First-principles data

| compound | space group | theory | remark | energy of formation [eV/atom] | observed |
|---|---|---|---|---|---|
| BeGaB | F-43m | RPA@r²SCAN | - | 0.1 | - |
| Ga8Ge2As8H9Cl8F | P3m1 | r²SCAN+rVV10 | - | -0.6 | - |
| Hg2MgSeTe2 | Cm | LDA | doubtful: it includes the strain energy of another functional's geometry | -0.4 | - |
| Pt6Ca2Si | C2/m | HSE06 | doubtful: it includes the strain energy of another functional's geometry | -0.9 | - |
| C2H6N3O4PS | Cc | r²SCAN+rVV10 | - | -0.8 | - |
| PaCrTl2S4 | P2/m | r²SCAN | - | -1.1 | - |
| RhIn5Lu6O18 | Cm | r²SCANh | - | -2.7 | - |
| iron monouranate | Pbcn | r²SCAN | - | -2.7 | formation enthalpy -1600 kJ/mol (powder, oxide melt solution calorimetry) |